Formula; Space group; measured; Method; Result
Zr4C2BiP; #187; -; r2SCAN; "energy above hull 58 meV/atom; cohesive energy 6.46 eV/atom; states at Fermi level 0.46 per eV per atom; unenhanced Sommerfeld coefficient 8.72 mJ/(mol K²); density 7.54 g/cm³; formation energy with spin-orbit coupling -0.996 eV/atom"
Ba2YIrO6; Fm-3m; -; r2SCAN; "energy above hull 0.0 meV/atom; cohesive energy 5.87 eV/atom; states at Fermi level 0.30 per eV per atom; unenhanced Sommerfeld coefficient 7.1 mJ/(mol K²); density 7.42 g/cm³; formation energy with spin-orbit coupling -2.644 eV/atom"
Y2Fe3Si; #194; -; r2SCAN; "energy above hull 88 meV/atom; cohesive energy 4.75 eV/atom; states at Fermi level 0.12 per eV per atom; unenhanced Sommerfeld coefficient 1.74 mJ/(mol K²); density 6.23 g/cm³"
TlAuSe; #74; -; r²SCAN+rVV10; "energy above hull 17 meV/atom; cohesive energy 3.23 eV/atom; states at Fermi level 0.03 per eV per atom; unenhanced Sommerfeld coefficient 0.21 mJ/(mol K²); density 9.74 g/cm³; formation energy with spin-orbit coupling -0.227 eV/atom"
VNi4Pt4; #1; -; r2SCAN; "energy above hull 55 meV/atom; cohesive energy 5.35 eV/atom; states at Fermi level 0.98 per eV per atom; unenhanced Sommerfeld coefficient 20.79 mJ/(mol K²); density 15.08 g/cm³; formation energy with spin-orbit coupling -0.230 eV/atom"
Y6As5S; C2/m; -; r2SCAN; "energy above hull 0.0 meV/atom; cohesive energy 5.43 eV/atom; states at Fermi level 0.16 per eV per atom; unenhanced Sommerfeld coefficient 4.7 mJ/(mol K²); density 5.39 g/cm³"
Ti5Rh4In; #123; -; r2SCAN; "energy above hull 28 meV/atom; cohesive energy 5.45 eV/atom; states at Fermi level 0.79 per eV per atom; unenhanced Sommerfeld coefficient 18.6 mJ/(mol K²); density 8.10 g/cm³"
Ca3Cu3Ga8; Immm; -; r2SCAN; "energy above hull 20 meV/atom; cohesive energy 3.32 eV/atom; states at Fermi level 0.25 per eV per atom; unenhanced Sommerfeld coefficient 8.3 mJ/(mol K²); density 5.79 g/cm³"
SrAuAl4Ge2; #166; -; r2SCAN; "energy above hull 0.0 meV/atom; cohesive energy 3.91 eV/atom; states at Fermi level 0.16 per eV per atom; unenhanced Sommerfeld coefficient 3.12 mJ/(mol K²); density 5.26 g/cm³; formation energy with spin-orbit coupling -0.511 eV/atom"
ScHfFeIr; F-43m; -; r2SCAN; "energy above hull 86 meV/atom; cohesive energy 6.17 eV/atom; states at Fermi level 0.30 per eV per atom; unenhanced Sommerfeld coefficient 2.84 mJ/(mol K²); density 12.04 g/cm³; formation energy with spin-orbit coupling -0.624 eV/atom"
CrV2Te3Se; #8; -; r2SCAN; "energy above hull 38 meV/atom; cohesive energy 3.81 eV/atom; states at Fermi level 0.24 per eV per atom; unenhanced Sommerfeld coefficient 3.99 mJ/(mol K²); density 6.22 g/cm³; formation energy with spin-orbit coupling -0.636 eV/atom"
Ba4Cu3Ge20; #223; -; r2SCAN; "energy above hull 0.0 meV/atom; cohesive energy 3.93 eV/atom; states at Fermi level 0.31 per eV per atom; unenhanced Sommerfeld coefficient 19.7 mJ/(mol K²); density 5.97 g/cm³"
Sc4MgC2Sb; #187; -; r2SCAN; "energy above hull 63 meV/atom; cohesive energy 5.10 eV/atom; states at Fermi level 0.32 per eV per atom; unenhanced Sommerfeld coefficient 6.08 mJ/(mol K²); density 3.87 g/cm³; formation energy with spin-orbit coupling -0.652 eV/atom"
YFePd6; P4/mmm; -; r2SCAN; "energy above hull 31 meV/atom; cohesive energy 4.66 eV/atom; states at Fermi level 0.55 per eV per atom; unenhanced Sommerfeld coefficient 10.48 mJ/(mol K²); density 10.28 g/cm³"
CoHf6N4; #63; -; r2SCAN; "energy above hull 1 meV/atom; cohesive energy 7.15 eV/atom; states at Fermi level 0.32 per eV per atom; unenhanced Sommerfeld coefficient 8.2 mJ/(mol K²); density 13.42 g/cm³; formation energy with spin-orbit coupling -1.503 eV/atom"
Hf3SnB; #63; -; r2SCAN; "energy above hull 0.0 meV/atom; cohesive energy 6.28 eV/atom; states at Fermi level 0.45 per eV per atom; unenhanced Sommerfeld coefficient 5.25 mJ/(mol K²); density 11.63 g/cm³; formation energy with spin-orbit coupling -0.572 eV/atom"
La2Pd3ZnGe4; #115; -; r2SCAN; "energy above hull 3 meV/atom; cohesive energy 4.54 eV/atom; states at Fermi level 0.36 per eV per atom; unenhanced Sommerfeld coefficient 8.6 mJ/(mol K²); density 8.11 g/cm³"
Zr4RhPt; I422; -; r2SCAN; "energy above hull 0.0 meV/atom; cohesive energy 6.36 eV/atom; states at Fermi level 1.26 per eV per atom; unenhanced Sommerfeld coefficient 17.82 mJ/(mol K²); density 9.15 g/cm³; formation energy with spin-orbit coupling -0.716 eV/atom"
LaPd2Si2; I4/mmm; Sommerfeld coefficient 6 mJ/(mol K²) (at a low temperature, from the heat capacity); r2SCAN; "energy above hull 0.0 meV/atom; cohesive energy 5.25 eV/atom; states at Fermi level 0.46 per eV per atom; unenhanced Sommerfeld coefficient 5.40 mJ/(mol K²); density 7.41 g/cm³"
TaNb3N; #10; -; r2SCAN; "energy above hull 40 meV/atom; cohesive energy 7.00 eV/atom; states at Fermi level 0.51 per eV per atom; unenhanced Sommerfeld coefficient 6.05 mJ/(mol K²); density 10.09 g/cm³; formation energy with spin-orbit coupling -0.595 eV/atom"
Ga2Al2Sn; #127; -; r2SCAN; "energy above hull 164 meV/atom; cohesive energy 3.06 eV/atom; states at Fermi level 0.35 per eV per atom; unenhanced Sommerfeld coefficient 4.15 mJ/(mol K²); density 5.42 g/cm³; formation energy with spin-orbit coupling 0.165 eV/atom"
Au3Al2; #62; -; r2SCAN; "energy above hull 34 meV/atom; cohesive energy 3.82 eV/atom; states at Fermi level 0.21 per eV per atom; unenhanced Sommerfeld coefficient 2.45 mJ/(mol K²); density 12.27 g/cm³; formation energy with spin-orbit coupling -0.352 eV/atom"
Sc6BiSb2As3; #12; -; r2SCAN; "energy above hull 25 meV/atom; cohesive energy 4.63 eV/atom; states at Fermi level 0.16 per eV per atom; unenhanced Sommerfeld coefficient 4.7 mJ/(mol K²); density 5.67 g/cm³; formation energy with spin-orbit coupling -1.287 eV/atom"
Ca2Rh2Cd; #71; -; r2SCAN; "energy above hull 0.0 meV/atom; cohesive energy 3.65 eV/atom; states at Fermi level 0.57 per eV per atom; unenhanced Sommerfeld coefficient 6.70 mJ/(mol K²); density 6.14 g/cm³"
ordered MgTa0.5Nb1.5N3; #12; -; r2SCAN; "energy above hull 106 meV/atom; cohesive energy 6.23 eV/atom; states at Fermi level 0.09 per eV per atom; unenhanced Sommerfeld coefficient 1.32 mJ/(mol K²); density 7.89 g/cm³; formation energy with spin-orbit coupling -1.280 eV/atom"
TiAuAl; #194; -; r2SCAN; "energy above hull 0.0 meV/atom; cohesive energy 4.46 eV/atom; states at Fermi level 0.57 per eV per atom; unenhanced Sommerfeld coefficient 4.05 mJ/(mol K²); density 9.19 g/cm³; formation energy with spin-orbit coupling -0.589 eV/atom"
HfCoGe; #189; -; r2SCAN; "energy above hull 57 meV/atom; cohesive energy 5.56 eV/atom; states at Fermi level 0.05 per eV per atom; unenhanced Sommerfeld coefficient 0.36 mJ/(mol K²); density 11.48 g/cm³; formation energy with spin-orbit coupling -0.575 eV/atom"
VNi12Ga3; #123; -; r2SCAN; "energy above hull 0.0 meV/atom; cohesive energy 4.60 eV/atom; states at Fermi level 0.53 per eV per atom; unenhanced Sommerfeld coefficient 20.0 mJ/(mol K²); density 9.10 g/cm³"
LaCo9Ge4; #140; -; r2SCAN; "energy above hull 25 meV/atom; cohesive energy 4.62 eV/atom; states at Fermi level 0.61 per eV per atom; unenhanced Sommerfeld coefficient 20.2 mJ/(mol K²); density 8.52 g/cm³"
Cu2AgIn; #44; -; r2SCAN; "energy above hull 78 meV/atom; cohesive energy 3.23 eV/atom; states at Fermi level 0.25 per eV per atom; unenhanced Sommerfeld coefficient 2.32 mJ/(mol K²); density 9.46 g/cm³"
ZrTeS; #160; -; r²SCAN+rVV10; "energy above hull 15 meV/atom; cohesive energy 5.27 eV/atom; states at Fermi level 0.06 per eV per atom; unenhanced Sommerfeld coefficient 0.45 mJ/(mol K²); density 5.05 g/cm³; formation energy with spin-orbit coupling -1.409 eV/atom"
ordered Ba0.2Ca0.8Zn; #123; -; r2SCAN; "energy above hull 43 meV/atom; cohesive energy 1.98 eV/atom; states at Fermi level 0.62 per eV per atom; unenhanced Sommerfeld coefficient 2.90 mJ/(mol K²); density 3.98 g/cm³"